Compound & Symmetry & System & Functional & Remark & Result & experiment \\
\hline
BeP$_{2}$ & C2/c & beryllium-site scandium (site 2 of 2), 1 in every 8 substituted & PBEsol & - & computed largest energy gap near the Fermi level 0.431 eV; computed E$_{gap}$ (HOMO-LUMO) 0.000 eV & - \\
Cs$_{5}$ISe$_{2}$ & I4/mcm & - & r2SCAN+rVV10 & - & EFG V$_{zz}$ (Se) 4.60 ×10²¹ V/m²; Se quadrupolar asymmetry parameter η$_{Q}$ 0.68; EFG V$_{zz}$ (I) -6.16 ×10²¹ V/m²; I quadrupolar asymmetry parameter η$_{Q}$ 0.00; unsigned quadrupole coupling constant (QCC) of I 102 MHz; highest-frequency I NQR line 30.7 MHz & - \\
IrNb$_{2}$Ta & Ama2 & - & r²SCAN & - & n(Ta 5d) per atom summed over filled states 3.9; centre of gravity of the occupied Ta 5d states with respect to the Fermi energy -2.54 eV; n(Nb 4d) per atom summed over filled states 4.2; centre of gravity of the occupied Nb 4d states with respect to the Fermi energy -2.51 eV; n(Ir 5d) per atom summed over filled states 7.8; centre of gravity of the occupied Ir 5d states with respect to the Fermi energy -3.65 eV & - \\
AgTi$_{2}$Zn & I4/mmm & - & r²SCAN & - & average DOS within approximately ±0.2 eV of the Fermi level 1.159 states/eV per atom; avg. Fermi velocity v$_{F}$ 3.679 10⁵ m/s; directionally averaged bare plasma frequency 5.549 eV; ħω_p,ab 6.054 eV; free-carrier plasma energy in the c direction 4.367 eV; orientationally averaged ρλ figure of merit 6.903 10⁻¹⁶ Ω m² & - \\
InMoO$_{6}$Ti & P4$_{2}$nm & - & r2SCAN+U & - & average Bader charge of In 2.03 e; average Bader charge of Ti 2.43 e; average Bader charge of Mo 2.70 e; average Bader charge of O -1.19 e & - \\
Ti6ZnC & R-3 & - & r²SCAN & - & average Bader charge of Ti 0.65 e; average Bader charge of Zn -1.45 e; average Bader charge of C -2.46 e & - \\
K2Zn2AsP & P-6m2 & - & r2SCAN+rVV10 & - & electron eff. mass (ab plane) 0.11 m_0; electron mass parallel to the c-axis 0.30 m_0 & - \\
BaCaH$_{3}$RbS & P4/nmm & (001) slab & r²SCAN & - & surface ionization energy 3.9 eV & - \\
ordered Hf$_{0.75}$Zr$_{0.25}$N & Pm$\bar{3}$m & (310) slab & r²SCAN & - & specific surface energy 2.2 J m-2 & - \\
AgGaNb2S5 & Pmn21 & - & r2SCAN+rVV10 & - & computed direct gap E$_{g}$^dir 0.34 eV & - \\
Ge$_{2}$Mo & P6$_{2}$22 & - & HSE06 & - & lowest Γ-point phonon frequency excluding acoustic modes (imaginary reported as negative) 130.1 cm^-1 & - \\
Sr3Mg3In8 & Immm & - & r²SCAN & - & temperature coefficient of resistance (TCR) at 300 K 0.35 % per K; volume resistivity at 77 K 6.9 micro-ohm cm; 8 nm wire resistivity at 300 K along the best of three axes 50 micro-ohm cm; electronic mean free path λ at T = 300 K weighted by contribution to the current 8.2 nm; τ$_{Drude}$ (300 K) 11 fs; κ$_{el}$ at 300 K from the Wiedemann–Franz relation 22 W/mK & - \\
AuMg$_{2}$Rh & P4/mmm & - & PBEsol with spin–orbit coupling & - & plasma energy ħω_p 5.0 eV; ⟨v_F²⟩^(1/2) 0.72 ×10⁶ m/s; spin-summed Fermi-level DOS 0.29 per eV per atom; electron-phonon interaction constant λ$_{el}$-ph 0.16; electron–phonon transport coupling constant λ$_{tr}$ 0.17; λ$_{tr}$-weighted median phonon energy 9.2 meV & - \\
Sc2FeAl8 & P4/mmm & - & r²SCAN & - & average volume of scandium atoms by Bader partitioning 11.5 Å³; average volume of iron atoms by Bader partitioning 30.2 Å³; average volume of aluminum atoms by Bader partitioning 16.1 Å³ & - \\
As$_{2}$Pd$_{7}$Y & I4/mmm & - & r²SCAN & - & abs. cross section per particle volume (small sphere in water, 400–700 nm) 15 μm²/μm³; abs. cross section per particle volume (small sphere in water, 700–1350 nm) 5.7 μm²/μm³ & - \\
RbAgNpS3 & Cmcm & - & r2SCAN+rVV10 & - & energy above hull (E$_{hull}$) 0.0 meV atom⁻¹; cohesive energy of the solid 4.46 eV atom⁻¹; density 5.71 g cm⁻³; heat of formation with spin-orbit effects included -1.431 eV atom⁻¹ & - \\
Pt$_{2}$TiZn$_{2}$ & C2/m & (001) slab, film thickness 13.3 Å & HSE06 & - & average DOS within approximately ±0.2 eV of the Fermi level 0.284 states/eV per atom & - \\
Ca$_{2}$Cl$_{2}$CuO$_{2}$ & I4/mmm & - & r²SCAN & without LO-TO splitting & highest phonon wavenumber at q = 0 (without LO–TO splitting) 630 cm^-1 & highest zone-centre phonon = 612.4 cm⁻¹ (powder, infrared absorption) \\
Nb$_{2}$Pd & Fmmm & - & r²SCAN & - & EFG V$_{zz}$ (Nb) 3.73 ×10²¹ V/m²; Nb quadrupolar asymmetry parameter η$_{Q}$ 0.66; unsigned quadrupole coupling constant (QCC) of Nb 28.9 MHz; highest-frequency Nb NQR line 4.64 MHz; EFG V$_{zz}$ (Pd) -2.92 ×10²¹ V/m²; Pd quadrupolar asymmetry parameter η$_{Q}$ 0.01 & - \\
Dy$_{5}$Ho$_{3}$N$_{8}$ & R$\bar{3}$m & - & r²SCAN & 4f levels left out & energy above hull (E$_{hull}$) 2 meV atom⁻¹; density 10.18 g cm⁻³ & - \\
La2Mg16Pd & R3m & - & r²SCAN & - & Drude plasma energy ħΩ_p 2.71 eV; v$_{F}$,rms 3.45 ×10⁵ m/s; ρλ 25.5 ×10⁻¹⁶ Ω m²; ω$_{p}$,min 2.35 eV; maximum plasma frequency 3.31 eV; resistivity–mean free path product along the best axis 17.5 ×10⁻¹⁶ Ω m² & - \\
ordered Sc$_{0.4}$Ga$_{0.2}$Al$_{0.4}$N & R$\bar{3}$m & - & PBEsol & without LO-TO splitting & highest phonon wavenumber at q = 0 (without LO–TO splitting) 740 cm^-1 & - \\
AlTa7N8 & Fm-3m & - & r²SCAN & - & G 129 GPa; Young modulus 343 GPa & - \\
Tl2InCrBr6 & P21/c & - & r2SCAN+U+rVV10 & - & EFG V$_{zz}$ (Cr) 0.43 ×10²¹ V/m²; Cr quadrupolar asymmetry parameter η$_{Q}$ 0.22; unsigned quadrupole coupling constant (QCC) of Cr 1.57 MHz; highest-frequency Cr NQR line 0.790 MHz & - \\
BNO$_{12}$Ti$_{6}$ & P$\bar{6}$ & - & r²SCAN & - & high-frequency dielectric constant ε$_{∞}$ (r2SCAN) 5.97 & - \\
Al$_{5}$PdSc$_{6}$ & Cmmm & - & r²SCAN & - & abs. cross section per particle volume (small sphere in water, 400–700 nm) 16 μm²/μm³; abs. cross section per particle volume (small sphere in water, 700–1350 nm) 4.6 μm²/μm³ & - \\
CdLaNpO$_{6}$ & P$\bar{3}$1c & 237Np Mössbauer spectrum & r²SCAN & - & isomer shift at Np nuclei (NpAl$_{2}$ standard) -83 mm/s; Np quadrupole coupling constant -2.32 mm/s; EFG V$_{zz}$ (Np) -1.19 ×10²¹ V/m²; Np quadrupolar asymmetry parameter η$_{Q}$ 0.00 & - \\
BIrRu$_{2}$Y & P4/mmm & - & r²SCAN & - & Y 4d projected DOS at the Fermi level (states/eV per Y atom) 0.26; Ru 4d projected DOS at the Fermi level (states/eV per Ru atom) 0.77; Ir 5d projected DOS at the Fermi level (states/eV per Ir atom) 0.43; B 2p projected DOS at the Fermi level (states/eV per B atom) 0.14 & - \\
La8GeSe4S3 & R-3m & - & r2SCAN+rVV10 & - & ε$_{1}$ at 633 nm 0.69; ε$_{2}$ at 633 nm 4.3 & - \\
La2H4S & R-3m & at 600 K & r²SCAN & - & median mean free path of heat-carrying phonons 17 nm; median heat-carrier speed 2.8 km s⁻¹; median lifetime of the phonons responsible for heat conduction 6.0 ps & - \\
ordered FrCs$_{0.5}$Rb$_{0.5}$PtH$_{2}$ & Amm2 & - & PBEsol & - & cell volume per atom 25 Å3/atom & - \\
ordered Zr$_{0.5}$Ti$_{2.5}$Mn$_{2}$ & P4/mmm & - & r²SCAN & - & T$_{C}$ 647 K; mean-field transition temperature T$_{MF}$ 964 K; Weiss constant θ 959 K; magnon bandwidth W 366 meV & - \\